1. Ni2FeSe4 [C2/m]: DFT-HSE06 calculated energy gap 0.00 eV; vs lab value: band gap 0 eV (metallic, no gap)
2. Cs$_2$InCrBr$_6$ [Fm$\bar{3}$m, No. 225]: r2SCAN50 (remark: not the ground state) calculated energy gap 3.73 eV
3. ThPdP2 [I-4m2]: DFT-r2SCAN calculated energy gap 0.00 eV
4. CsLaCuCl$_5$ [C2/c, No. 15]: DFT-HSE06 calculated energy gap 3.89 eV
5. stannite Ag2CdGeSe4 [I-42m]: HSEsol calculated energy gap 0.81 eV
6. PdAu$_2$Zn$_2$ [R$\bar{3}$m, No. 166], -1.5% biaxial strain in the (0001) plane, other dimensions held: DFT (LDA) calculated energy gap 0.00 eV
7. Ti$_4$W (001) surface [P2$_1$/m, No. 11], 20.7 Å film: HSE12s calculated energy gap 0.00 eV
8. HgZnO2 [I-42d], (110) surface, 7.0 Å film: DFT-HSE06 calculated energy gap 2.69 eV
9. CsCr$_3$S$_5$ [C2/m, No. 12]: DFT-HSE06 calculated energy gap 2.05 eV
10. InSb2Se [C2/m]: r2SCAN+rVV10 calculated energy gap 0.00 eV
11. Co3NiAl4 [P4/mmm]: DFT-r2SCAN calculated energy gap 0.00 eV
12. Tl₃La₂UTe₆ [C2/m]: DFT-HSE06 calculated energy gap 1.35 eV
13. Sn$_4$SiGe$_5$ [Cm, No. 8]: DFT-PBEsol calculated energy gap 0.00 eV
14. Sn₃TeSeS [P2₁/m]: r2SCAN+rVV10 calculated energy gap 0.37 eV
15. monoclinic Sb₂OSSe [No. 12], isolated sheet, 2L: DFT (LDA) calculated energy gap 1.39 eV
16. GeTe [F-43m]: HSEsol calculated energy gap 0.00 eV; vs lab value: GeTe (amorphous): optical gap 0.5 eV (300 K, photon energy where absorption coefficient is 100 cm-1, optical absorption)
17. C15H17NO2 [P-1]: DFT-HSE06 calculated energy gap 4.28 eV
18. PbIn₂UCl₈ [P2/m]: DFT-HSE06 calculated energy gap 2.34 eV
19. CsCl-type MgLa: BLYP calculated energy gap 0.00 eV; vs lab value: band gap 0 eV (a metal, no gap)
20. PbSi$_3$C$_2$Ge$_2$ [P$\bar{4}$m2, No. 115]: DFT-r2SCAN calculated energy gap 0.00 eV
21. HfTiMoCu [P4mm, No. 99], on the lattice of HfTiMoPd: DFT-HSE06 calculated energy gap 0.00 eV
22. IrPt$_2$Ga$_8$ [C2/m, No. 12]: DFT-r2SCAN calculated energy gap 0.00 eV
23. Al3PAs2 [Imm2], +3% biaxial strain in the (001) plane, other dimensions held: DFT-HSE06 calculated energy gap 2.07 eV
24. CaIn$_2$Te$_4$ [I422, No. 97], -3% biaxial strain in the (001) plane: DFT-HSE06 calculated energy gap 1.36 eV
25. Sc$_2$ZnSnO$_6$ [R3, No. 146]: DFT-HSE06 calculated energy gap 4.85 eV
26. C16H17ClN2O3 [P-1]: r2SCAN+rVV10 calculated energy gap 2.18 eV
27. LaFe$_2$CoC [P4/mmm, No. 123]: PBEsol+DMFT calculated energy gap 0.00 eV
28. Co$_4$Zn$_4$Sn$_2$SiGe [Imm2, No. 44]: vdW-DF-cx calculated energy gap 0.00 eV
29. beta-iron disilicide, +1.5% biaxial strain in the (100) plane: AM05 calculated energy gap 0.68 eV; vs lab value: unstrained FeSi2 (orthorhombic β, Cmce): band gap 0.85 eV (298 K, direct)
30. RbTlIn$_2$Cl$_4$ [P2/m, No. 10], +1.2% biaxial strain in the (010) plane: SCAN calculated energy gap 2.49 eV
31. Mg$_2$AlGa$_3$O$_8$ [R$\bar{3}$m, No. 166]: r2SCAN+D3(BJ) calculated energy gap 4.34 eV
32. CuPd$_2$PtO$_6$ [Cmmm, No. 65]: DFT-HSE06 calculated energy gap 0.00 eV